Formula; Space group; Case; experiment; Method; Remark; Result
half-Heusler LiZnN; -; -; band gap 1.98 eV (photoacoustic spectroscopy); GW (G0W0 from PBEsol); -; calculated smallest direct gap 1.526 eV
TaWB2; #38; -; -; DFT-PBE; -; formation energy -0.6 eV/atom
V2O5; #12; -; "V2O5 (Pmmn): cohesive energy 5.68 eV per atom (atomization enthalpy at 298 K, from measured heats, thermochemical cycle); V2O5 (α, Pmmn): density 3.4 g/cm³"; r²SCAN+rVV10; -; "density 3.24 g/cm³; energy above competing phases 36 meV/atom; cohesive energy 5.91 eV/atom"
Heusler ScAu2In; -; -; -; PET-OMAD-S (machine-learned potential); -; bulk modulus 110 GPa
spinel HgCr2O4; -; double counting: following, kelvin: 600; -; PBEsol+DMFT at 600 K; -; magnetic ions' share of the states at the poorer edge of that gap 0.0 %
Sr2FeNbO6; P4/mmm; -; -; hybrid DFT (HSE06); -; largest spin moment on one atom 4.242 μB
Sn4Sb2Se; #166; -; -; vdW-DF-cx; -; formation energy -0.1 eV/atom
Re2C; #194; -; -; DFT (r2SCAN); -; "density 18.48 g/cm³; cohesive energy 7.65 eV/atom; states at Fermi level 0.239 per eV per atom"
ordered Nb0.25Ta0.75; #123; -; -; DFT-PBEsol; -; "density 14.96 g/cm³; mean distance to the nearest neighbour 2.841 Å; lattice constant a 4.639 Å; lattice constant c 3.281 Å; mean distance from the Ta site to its 8 nearest neighbours 2.841 Å"
AgCuAl2; P3m1; -; -; PET-MAD-S 1.6 (machine-learned potential); without LO-TO splitting; highest zone-center phonon 340 cm-1
NiAs-type VP; -; -; volume 13.62 Å³/atom (diffraction); DFT-PBEsol; -; volume 13 Å³/atom
In2NP; P3m1; -; -; DFT (LDA); -; formation energy 0.0 eV/atom
YCo2; #129; -; -; DFT-PBE; -; "density 6.55 g/cm³; energy above competing phases 114 meV/atom; cohesive energy 4.82 eV/atom; states at Fermi level 1.20 per eV per atom"
B1 PbS; -; -; band gap 0.4 eV (298 K); HSE06@PBE; -; calculated band gap 0.6 eV
CeCoF6; #148; -; -; r²SCAN+U; -; "density 4.11 g/cm³; energy above competing phases 43 meV/atom"
GaNb4Se8; #216; -; -; DFT-PBE; -; magnetic moment 0.0 μB/atom
alpha-Ca; -; at 3 GPa; Ca (Fm-3m) at ambient pressure: volume 43.34 Å³/atom (diffraction); r²SCAN+D3(BJ); -; volume 37 Å³/atom
TaFe; Pm-3m; -; -; DFT-PBEsol; -; "density 14.17 g/cm³; mean distance to the nearest neighbour 2.622 Å; mean distance from Ta to its 8 nearest neighbours 2.622 Å; mean distance from Fe to its 8 nearest neighbours 2.622 Å"
ZrSeTe; #156; nanosheet, layer number N = 1; -; PBE+D3(BJ); -; cleavage energy 0.5 J/m2
beta-PdCu; -; biaxially strained by +2.4% in the (001) plane; -; DFT-PBE; -; lowest optical phonon at the zone centre (negative if imaginary) 191.8 cm⁻¹
AlSiS3; #12; -; -; r²SCAN+rVV10; -; "density 2.60 g/cm³; energy above competing phases 39 meV/atom; cohesive energy 4.49 eV/atom"
CaPtAu2Si; #129; -; -; DFT (r2SCAN); -; formation energy -0.7 eV/atom
cubic BaCl2; -; -; volume 32.95 Å³/atom (diffraction); DFT (LDA); -; volume 30 Å³/atom
InI3; #14; -; formation enthalpy -238 kJ/mol (298 K); r²SCAN+rVV10; -; formation energy -0.6 eV/atom
Mg2Pt; #129; -; -; DFT (r2SCAN); -; "width of the hyperbolic range of photon energy 0.00 eV; chroma C* 6; lightness L* 88; redness a* -2; yellowness b* 5; least plasma energy over polarisations 5.92 eV"
CaPb2P2; #164; -; -; PET-MAD-S 1.6 (machine-learned potential); -; "elastic constant C44 6.59 GPa; Poisson's ratio (Hill average) 0.315; longitudinal speed of sound in a polycrystal 2.887 km/s; transverse speed of sound in a polycrystal 1.500 km/s; elastic Debye temperature 164.9 K"
LiHf2N3; Cmce; -; -; hybrid DFT (HSE06); -; calculated band gap 1.4 eV
CoRuAs4; #12; -; -; DFT (r2SCAN); -; magnetic moment 0.0 μB/atom
HfCo5; #191; -; -; DFT (r2SCAN); -; "density 10.26 g/cm³; cohesive energy 5.08 eV/atom; states at Fermi level 1.049 per eV per atom"
ordered Cd0.5Zn0.5S; #122; -; -; DFT (r2SCAN); -; volume 22 Å³/atom
Ti5ON4; #139; -; -; DFT-PBE; -; "shear modulus 162 GPa; Young's modulus 404 GPa"
Cs2KMnF6; #139; -; -; r²SCAN+U; the magnetic order is undecided; magnetic moment 0.4 μB/atom